DFT results

Cs2Li4PSb (space group Pmm2) | HSEsol+SOC | computed Eg^dir: 1.244 eV | mh* (harmonic average over directions): 0.397 m₀ | G_VRH: 11.67 GPa | E_VRH: 29.26 GPa | VRH Poisson's ratio: 0.253 | longitudinal wave velocity of the polycrystalline aggregate: 3.232 km s⁻¹
rhombohedral Mg3 S3 Sn2 Te2 (space group R3m) | HSE06 | computed Eg^dir: 1.622 eV
quartz (SiO₂) (space group P3₂21), shear strain of +2.25% between the [11̄00] and [0001] directions | HSE06 | computed Eg^dir: 7.985 eV | E_strain: 1.131 meV per atom | tangential stress: 1.315 GPa; vs experiment: unstrained SiO2 (P42/mnm): optical gap 8.75 eV (single crystal, 290 K, optical absorption threshold)
orthorhombic Bi1 O4 Ta1 (space group Cmc2₁) | r2SCANh | computed Eg^dir: 4.221 eV; vs experiment: Bi1 O4 Ta1 (P-1): band gap 3.06 eV (powder, UV-vis diffuse reflectance)
H8N2ClF (space group F-43m) | WC | computed Eg^dir: 5.673 eV
cubic Pb₂ScNbO₆ | HISS | computed Eg^dir: 4.215 eV; vs experiment: Pb2ScNbO6 (alloy, Pm-3m): band gap 3.2 eV (optical absorption edge)
monoclinic Cu3 Li1 O2 (space group P2) | HSE06 | computed Eg^dir: 2.581 eV
orthorhombic ordered Ga₀.₇₅Al₀.₂₅P₀.₂₅As₀.₇₅ (space group Pmm2), biaxial ε∥ = -1.5%, (001) plane | HSE06 | computed Eg^dir: 1.974 eV